First-principles data

With DFT (r2SCAN), we obtain for monoclinic InRuO$_4$ (P2/c) a mean atomic volume of 11.6 Å^3/atom.

Calculations on B1 RbCl with r²SCAN+rVV10 yield a mean atomic volume of 35.1 Å^3/atom. In experiments on it, the volume is 35.63 Å³/atom (diffraction).

Calculations on orthorhombic Ti$_2$TaVGe$_2$ (Immm) with MACE-MPA-0 (machine-learned potential) yield a mean atomic volume of 16.1 Å^3/atom.

With DFT (r2SCAN), we obtain for L12 Fe$_3$Al (Pm-3m) a mean atomic volume of 12.1 Å^3/atom.